DFT results

We ran r²SCAN+rVV10 on Ag3ThBr2Cl6 [C2/m] and found that its unscreened plasma energy of free electrons is 1.29 eV, its least unscreened plasma energy over polarisations is 1.06 eV, its lowest plasmon is 0.98 eV, its width of clear window above plasmon is 0.00 eV, its sunlight absorbed by an opaque piece is 88 % and its daylight through a 10 nm film is 93 %.

When HfNbAs [Pnma] is calculated with r²SCAN, the unscreened plasma energy of free electrons is 3.32 eV, the least unscreened plasma energy over polarisations is 2.89 eV, the lowest plasmon is 20.31 eV, the sunlight absorbed by an opaque piece is 45 %, the daylight through a 10 nm film is 20 % and the width of hyperbolic range is 0.00 eV.

We ran r²SCAN on La2ZrPd9 [P4/mmm] and found that its unscreened plasma energy of free electrons is 3.87 eV, its lowest plasmon is 9.91 eV, its sunlight absorbed by an opaque piece is 51 %, its daylight through a 10 nm film is 13 %, its width of hyperbolic range is 0.00 eV and its mean interband ε2 from 800 to 2500 nm is 5.9.

We ran r²SCAN+rVV10 on Ba3Ge2N2 [P21/m] and found that its unscreened plasma energy of free electrons is 1.97 eV, its least unscreened plasma energy over polarisations is 0.41 eV, its lowest plasmon is 10.55 eV, its sunlight absorbed by an opaque piece is 69 %, its daylight through a 10 nm film is 47 % and its width of hyperbolic range is 0.60 eV.

We ran r²SCAN on Cu15Si4 [I-43d] and found that its unscreened plasma energy of free electrons is 4.22 eV, its plasmonic quality −ε1/ε2 at 633 nm is 0.29, its sunlight absorbed by an opaque piece is 34 %, its daylight through a 10 nm film is 27 % and its mean interband ε2 from 800 to 2500 nm is 52.

When Mg3NiCu2 [Cmmm] is calculated with r²SCAN, the unscreened plasma energy of free electrons is 7.08 eV, the least unscreened plasma energy over polarisations is 6.86 eV, the lowest plasmon is 13.76 eV, the plasmonic quality −ε1/ε2 at 633 nm is 0.52, the sunlight absorbed by an opaque piece is 24 % and the daylight through a 10 nm film is 20 %.

We ran r²SCAN on Sr3Pt4As4 [Immm] and found that its unscreened plasma energy of free electrons is 3.53 eV, its least unscreened plasma energy over polarisations is 2.44 eV, its lowest plasmon is 13.38 eV, its plasmonic quality −ε1/ε2 at 633 nm is 0.30, its sunlight absorbed by an opaque piece is 48 % and its daylight through a 10 nm film is 41 %.

We ran r²SCAN on Ca2IrIn3 [P63/mmc] and found that its unscreened plasma energy of free electrons is 3.54 eV, its least unscreened plasma energy over polarisations is 3.44 eV, its lowest plasmon is 12.55 eV, its sunlight absorbed by an opaque piece is 46 %, its daylight through a 10 nm film is 23 % and its width of hyperbolic range is 0.00 eV.

We ran r²SCAN on ScAu7Zn5 [Imm2] and found that its unscreened plasma energy of free electrons is 4.87 eV, its least unscreened plasma energy over polarisations is 4.59 eV, its plasmonic quality −ε1/ε2 at 633 nm is 0.84, its sunlight absorbed by an opaque piece is 28 %, its daylight through a 10 nm film is 25 % and its width of hyperbolic range is 0.00 eV.

When Rh3PdSn2 [Pmc21] is calculated with r²SCAN, the unscreened plasma energy of free electrons is 2.88 eV, the least unscreened plasma energy over polarisations is 2.46 eV, the lowest plasmon is 19.33 eV, the plasmonic quality −ε1/ε2 at 633 nm is 0.20, the sunlight absorbed by an opaque piece is 40 % and the daylight through a 10 nm film is 26 %.

We ran r²SCAN on BaPd9Ge2 [I41/amd] and found that its unscreened plasma energy of free electrons is 2.86 eV, its least unscreened plasma energy over polarisations is 2.80 eV, its plasmonic quality −ε1/ε2 at 633 nm is 0.23, its sunlight absorbed by an opaque piece is 38 %, its daylight through a 10 nm film is 22 % and its width of hyperbolic range is 0.00 eV.

We ran r²SCAN on BaSrZn4 [Imm2] and found that its unscreened plasma energy of free electrons is 3.31 eV, its least unscreened plasma energy over polarisations is 3.10 eV, its lowest plasmon is 10.38 eV, its plasmonic quality −ε1/ε2 at 633 nm is 0.15, its sunlight absorbed by an opaque piece is 37 % and its daylight through a 10 nm film is 24 %.

In experiments on RhSi (P213), the plasma energy is 1.39 eV (give or take 0.08, from 10 to 295 K, by optical reflectivity, on a single crystal). When MnP-type rhodium monosilicide is calculated with r²SCAN, the unscreened plasma energy of free electrons is 2.52 eV, the least unscreened plasma energy over polarisations is 1.22 eV, the sunlight absorbed by an opaque piece is 56 %, the daylight through a 10 nm film is 26 % and the mean interband ε2 from 800 to 2500 nm is 9.4.

We ran r²SCAN on Sc2GaSi2 [P4/mbm] and found that its unscreened plasma energy of free electrons is 3.78 eV, its least unscreened plasma energy over polarisations is 3.39 eV, its lowest plasmon is 15.85 eV, its sunlight absorbed by an opaque piece is 44 %, its daylight through a 10 nm film is 18 % and its width of hyperbolic range is 0.00 eV.

We ran r²SCAN on Mo4Ni2C [Fd-3m] and found that its unscreened plasma energy of free electrons is 3.67 eV, its plasmonic quality −ε1/ε2 at 633 nm is 0.04, its sunlight absorbed by an opaque piece is 37 %, its daylight through a 10 nm film is 14 % and its mean interband ε2 from 800 to 2500 nm is 51.

We ran r²SCAN on Ca2LaSc [P4mm] and found that its unscreened plasma energy of free electrons is 1.85 eV, its lowest plasmon is 9.64 eV, its plasmonic quality −ε1/ε2 at 633 nm is 0.76, its sunlight absorbed by an opaque piece is 34 %, its daylight through a 10 nm film is 38 % and its width of hyperbolic range is 0.00 eV.

We ran r²SCAN on Ti2Pd2Cu2InAl [P-4m2] and found that its unscreened plasma energy of free electrons is 3.14 eV, its least unscreened plasma energy over polarisations is 2.94 eV, its lowest plasmon is 13.78 eV, its sunlight absorbed by an opaque piece is 49 %, its daylight through a 10 nm film is 34 % and its width of hyperbolic range is 0.00 eV.

We ran r²SCAN on Au8GaAl2 [C2/m] and found that its unscreened plasma energy of free electrons is 5.68 eV, its least unscreened plasma energy over polarisations is 5.00 eV, its plasmonic quality −ε1/ε2 at 633 nm is 0.51, its sunlight absorbed by an opaque piece is 30 %, its daylight through a 10 nm film is 20 % and its width of hyperbolic range is 0.00 eV.

We ran r²SCAN on La2Pd4CuSn3 [P-4m2] and found that its unscreened plasma energy of free electrons is 4.07 eV, its least unscreened plasma energy over polarisations is 3.27 eV, its lowest plasmon is 11.50 eV, its plasmonic quality −ε1/ε2 at 633 nm is 0.08, its sunlight absorbed by an opaque piece is 42 % and its daylight through a 10 nm film is 34 %.

When SrPd3Tl2 [P6/mmm] is calculated with r²SCAN, the unscreened plasma energy of free electrons is 5.01 eV, the least unscreened plasma energy over polarisations is 2.83 eV, the lowest plasmon is 10.86 eV, the plasmonic quality −ε1/ε2 at 633 nm is 0.42, the sunlight absorbed by an opaque piece is 38 % and the daylight through a 10 nm film is 33 %.

When CaAg2Sn2 [C2/m] is calculated with r²SCAN, the unscreened plasma energy of free electrons is 5.23 eV, the least unscreened plasma energy over polarisations is 4.90 eV, the lowest plasmon is 11.20 eV, the sunlight absorbed by an opaque piece is 46 %, the daylight through a 10 nm film is 35 % and the width of hyperbolic range is 0.00 eV.

We ran r²SCAN+rVV10 on CaLaY2As4 [P2/m] and found that its unscreened plasma energy of free electrons is 2.79 eV, its least unscreened plasma energy over polarisations is 2.55 eV, its lowest plasmon is 15.58 eV, its sunlight absorbed by an opaque piece is 64 %, its daylight through a 10 nm film is 54 % and its width of hyperbolic range is 0.00 eV.

We ran r²SCAN on Ba2Au3GaGe4 [P-4m2] and found that its unscreened plasma energy of free electrons is 3.97 eV, its least unscreened plasma energy over polarisations is 2.31 eV, its lowest plasmon is 11.97 eV, its plasmonic quality −ε1/ε2 at 633 nm is 0.14, its sunlight absorbed by an opaque piece is 40 % and its daylight through a 10 nm film is 29 %.

When ZrNbSi2 [Pmc21] is calculated with r²SCAN, the unscreened plasma energy of free electrons is 3.98 eV, the least unscreened plasma energy over polarisations is 3.70 eV, the lowest plasmon is 18.89 eV, the sunlight absorbed by an opaque piece is 44 %, the daylight through a 10 nm film is 25 % and the width of hyperbolic range is 0.00 eV.

We ran r²SCAN on YPtSn [P-62m] and found that its unscreened plasma energy of free electrons is 2.94 eV, its least unscreened plasma energy over polarisations is 2.26 eV, its lowest plasmon is 14.43 eV, its sunlight absorbed by an opaque piece is 49 %, its daylight through a 10 nm film is 24 % and its width of hyperbolic range is 0.02 eV.

We ran r²SCAN+rVV10 on Ba3Pd4Bi2As2 [P-3m1] and found that its unscreened plasma energy of free electrons is 3.75 eV, its least unscreened plasma energy over polarisations is 0.52 eV, its lowest plasmon is 10.19 eV, its sunlight absorbed by an opaque piece is 51 %, its daylight through a 10 nm film is 40 % and its width of hyperbolic range is 0.26 eV.

We ran r²SCAN on Ta5B6 [Cmmm] and found that its unscreened plasma energy of free electrons is 5.28 eV, its least unscreened plasma energy over polarisations is 5.06 eV, its lowest plasmon is 23.72 eV, its plasmonic quality −ε1/ε2 at 633 nm is 0.09, its sunlight absorbed by an opaque piece is 40 % and its daylight through a 10 nm film is 24 %.

When TiCoPtZn [F-43m] is calculated with r²SCAN, the unscreened plasma energy of free electrons is 3.36 eV, the lowest plasmon is 14.58 eV, the sunlight absorbed by an opaque piece is 47 %, the daylight through a 10 nm film is 16 % and the mean interband ε2 from 800 to 2500 nm is 22.

When Pt6Ga2B [Fm-3m] is calculated with r²SCAN, the unscreened plasma energy of free electrons is 3.46 eV, the lowest plasmon is 14.83 eV, the sunlight absorbed by an opaque piece is 44 %, the daylight through a 10 nm film is 14 % and the mean interband ε2 from 800 to 2500 nm is 14.

When Ba2AuIn7 [P-4m2] is calculated with r²SCAN, the unscreened plasma energy of free electrons is 4.32 eV, the least unscreened plasma energy over polarisations is 2.96 eV, the lowest plasmon is 10.40 eV, the plasmonic quality −ε1/ε2 at 633 nm is 0.20, the sunlight absorbed by an opaque piece is 38 % and the daylight through a 10 nm film is 21 %.

We ran r²SCAN on Ca2PdAuAs2 [P-6m2] and found that its unscreened plasma energy of free electrons is 3.91 eV, its least unscreened plasma energy over polarisations is 0.54 eV, its lowest plasmon is 13.19 eV, its interband onset is 0.55 eV, its sunlight absorbed by an opaque piece is 55 % and its daylight through a 10 nm film is 36 %.

We ran r²SCAN on Ni3Pd [I4/mmm] and found that its unscreened plasma energy of free electrons is 7.03 eV, its plasmonic quality −ε1/ε2 at 633 nm is 0.71, its sunlight absorbed by an opaque piece is 25 %, its daylight through a 10 nm film is 19 %, its width of hyperbolic range is 0.00 eV and its mean interband ε2 from 800 to 2500 nm is 35.